{"compound": "Sc8Ge3PSe4", "space_group": "#166", "method": "DFT (r2SCAN)", "electrons per atom (filled shells, P 3p)": 4.1, "band centre from the Fermi level (filled shells, P 3p) [eV]": -3.25, "electrons per atom (filled shells, Se 4p)": 4.8, "band centre from the Fermi level (filled shells, Se 4p) [eV]": -4.45}
{"compound": "Ag2Y2SeS3", "space_group": "#8", "method": "DFT (r2SCAN)", "powder d [pm/V]": 5.94, "largest d with pump and harmonic polarised alike [pm/V]": 11.8, "Miller ratio [pm/V]": 0.025}
{"compound": "Co2NiAsO6", "space_group": "#146", "method": "r2SCAN+U", "quadrupole coupling size (As) [MHz]": 10.6, "highest NQR line (As) [MHz]": 5.32}
{"compound": "AgRbFr2F6", "space_group": "#225", "method": "r2SCAN shifted to the HSE06 gap", "onset of direct absorption at 10 per μm [eV]": 3.10, "direct absorption at 589 nm [per μm]": 0.00, "efficiency of an ideal solar cell 0.5 μm thick by direct absorption [%]": 0.8}
{"compound": "TiTeO3F2", "space_group": "#11", "method": "r2SCAN+rVV10", "electron effective mass [electron masses]": 4.50}
{"compound": "ZrHfO4", "space_group": "#7", "system": "hafnium vacancy adjacent to an oxygen vacancy, chemically ordered alloy", "method": "PBE0", "remark": "the host may rearrange around v_Hf–v_O(+1); the host may rearrange around v_Hf(-1); v_Hf can rearrange into a lower defect", "binding energy (positive if they attract) (v_Hf(-1) + v_O(+2) → v_Hf–v_O(+1)) [eV]": 1.71}
{"compound": "Ho21Cs6S34Cl", "space_group": "#12", "method": "r2SCAN+rVV10", "elastic constant (C46) [GPa]": -1.8}
{"compound": "PdAgSn2", "space_group": "P-3m1", "method": "DFT (r2SCAN)", "states at the Fermi level per eV per atom of its element (Pd 4d)": 0.17, "states at the Fermi level per eV per atom of its element (Ag 4d)": 0.063, "states at the Fermi level per eV per atom of its element (Sn 5s)": 0.076, "states at the Fermi level per eV per atom of its element (Sn 5p)": 0.44}
{"compound": "Zn4S2TeSe", "space_group": "#17", "system": "superlattice with a 2 + 2 repeat", "method": "Stillinger-Weber (force field)", "shear modulus (Hill average) [GPa]": 34.78, "Young's modulus (Hill average) [GPa]": 91.69, "Poisson's ratio (Hill average)": 0.318, "longitudinal speed of sound in a polycrystal [km/s]": 5.191, "transverse speed of sound in a polycrystal [km/s]": 2.680, "elastic Debye temperature [K]": 315.0}
{"compound": "Sn5Se6", "space_group": "#12", "method": "Eliashberg theory (on r2SCAN's linear response, with PBEsol's spin-orbit correction)", "Sommerfeld coefficient γ in r2SCAN, with any correction for spin-orbit coupling [mJ/(mol K²)]": 16.85, "superconducting temperature by anisotropic Eliashberg theory in r2SCAN, with any correction for spin-orbit coupling [K]": 4.6, "electron-phonon coupling λ": 0.85, "superconducting temperature by isotropic Eliashberg theory in r2SCAN, with any correction for spin-orbit coupling [K]": 4.5, "spread of the superconducting gap over the Fermi surface in r2SCAN, with any correction for spin-orbit coupling [%]": 36, "London penetration depth without defects in r2SCAN, with any correction for spin-orbit coupling [nm]": 101}
{"compound": "Bi2SeO10Te2", "space_group": "#15", "method": "hybrid DFT (HSE06)", "electronic permittivity": 4.07, "refractive index": 2.02, "birefringence": 0.149, "reflectance below the gap": 0.114, "electronic polarisability [Å³ per formula unit]": 28.2}
{"compound": "Al2MnV(110)", "space_group": "#216", "system": "4.1 Å thick", "method": "DFT (PBEsol)", "largest spin moment on one atom [μB]": 1.859}
{"compound": "Ba3InB3O9", "space_group": "#148", "method": "DFT (r2SCAN)", "hole mass (in the ab plane) [m_e]": 9.9, "hole mass (along c) [m_e]": 25}
{"compound": "Ga8AuPd2", "space_group": "#12", "method": "DFT (r2SCAN)", "states at the Fermi level per eV per atom of its element (Pd 4d)": 0.12, "states at the Fermi level per eV per atom of its element (Au 5d)": 0.062, "states at the Fermi level per eV per atom of its element (Ga 4s)": 0.062, "states at the Fermi level per eV per atom of its element (Ga 4p)": 0.13}
{"compound": "CaLi2GeO4", "space_group": "#121", "system": "nickel replacing lithium", "method": "r2SCAN with HSE06 band edges", "zero phonon line (hole capture at charge 0) [eV]": 3.56, "relaxation energy (hole capture at charge 0) [eV]": 1.12, "mean phonon energy (hole capture at charge 0) [meV]": 58, "lower bound on the Huang Rhys factor (hole capture at charge 0)": 19.2, "classical barrier to nonradiative capture (hole capture at charge 0) [eV]": 1.34, "emission peak if radiative (hole capture at charge 0) [eV]": 2.44}
{"compound": "cubic PbHfO3", "space_group": "Pm-3m", "method": "DFT (r2SCAN)", "r2SCAN gap without the coupling [eV]": 2.91, "experiment": "PbHfO3 (perovskite, Pbam): band gap 3.4 eV (optical measurement)"}
{"compound": "Ni4PdPt5", "space_group": "Pmmm", "method": "DFT (r2SCAN)", "site moments (Pd) [μB]": 0.25}
{"compound": "Pt14RhCr", "space_group": "#123", "method": "DFT (r2SCAN)", "formation energy [eV per atom]": -0.10}
{"compound": "InCdSbS", "space_group": "#160", "method": "HSE06 + spin-orbit coupling", "undoped conductivity over relaxation time (300 K) [×10¹⁸ per Ω m s]": 0.28, "undoped conductivity over relaxation time (600 K) [×10¹⁸ per Ω m s]": 1.1, "undoped conductivity over relaxation time (900 K) [×10¹⁸ per Ω m s]": 2.1}
{"compound": "Bi2MgSr2", "space_group": "#36", "method": "r2SCAN shifted to the HSE06 gap + spin-orbit coupling", "refractive index at long wavelengths": 3.37, "electronic permittivity": 11.3, "refractive index at 589 nm": 4.13, "birefringence at long wavelengths": 0.027, "birefringence at 589 nm": 0.096, "onset of direct absorption at 1 per μm [eV]": 0.74}
{"compound": "Bi4O4TeS", "space_group": "#10", "method": "hybrid DFT (HSE06)", "magnetic moment [μB per atom]": 0.00}
{"compound": "cubic YB12(111) contact on rhombohedral Al2O3(01-12)", "method": "r2SCAN+rVV10 with HSE06 band edges", "remark": "this method failed a lab check: a barrier's change between two metals on one substrate", "electron barrier [eV]": 3.38, "hole barrier [eV]": 4.82}
{"compound": "LiSbF4(100)", "space_group": "#198", "system": "F termination above F, Sb and Li, from the bulk band edges", "method": "hybrid DFT (HSE06)", "surface electron affinity [eV]": 1.44}
{"compound": "Zr2Ag", "space_group": "I4/mmm", "system": "(107) surface", "method": "DFT (r2SCAN)", "work function [eV]": 3.68}
{"compound": "AuTh4As3", "space_group": "#221", "method": "hybrid DFT (HSE06)", "bulk modulus in HSE06 [GPa]": 105, "shear modulus in HSE06 [GPa]": 52, "Young's modulus in HSE06 [GPa]": 134}
{"compound": "GaAl2InAs2Sb2", "space_group": "#6", "system": "(010) in-plane biaxial strain of +1.5%, no out-of-plane cell relaxation", "method": "DFT (PBEsol)", "remark": "without LO-TO splitting", "highest zone-center phonon [cm⁻¹]": 335}
{"compound": "YPaN2Se", "space_group": "I4mm", "method": "r2SCAN shifted to the HSE06 gap", "calculated onset above band gap [eV]": 0.08, "onset of direct absorption at 10 per μm [eV]": 3.01, "direct absorption at 589 nm [per μm]": 0.00, "efficiency of an ideal solar cell 0.5 μm thick by direct absorption [%]": 8.9}
{"compound": "CsRb2EuF6", "space_group": "C2/m", "method": "DFT (r2SCAN)", "other spins edge below the valence band top [eV]": 1.87, "other spins edge above the conduction band bottom [eV]": 3.73}
{"compound": "ZnK2Cl2F2", "space_group": "#139", "method": "hybrid DFT (HSE06)", "calculated least direct gap [eV]": 6.12, "calculated band gap with spin-orbit coupling [eV]": 6.03}
{"compound": "cubic GeTe(110)/rhombohedral CuInO2(01-12)", "method": "r2SCAN+rVV10", "work of separation [J/m²]": 0.778, "shortest distance across [Å]": 2.01, "interface dipole [eV]": 0.340}
{"compound": "HgMgSi2P4", "space_group": "#82", "system": "evaluated at temperature T = 300 K", "method": "DFT (r2SCAN)", "frequency below which heat is carried in 100 nm grains (50%) [cm-1]": 117, "frequency below which heat is carried in 100 nm grains (90%) [cm-1]": 247}
{"compound": "ZrMgTe2I2", "space_group": "#164", "method": "r2SCAN+D4", "density [g/cm³]": 5.17, "energy above competing phases [meV/atom]": 11}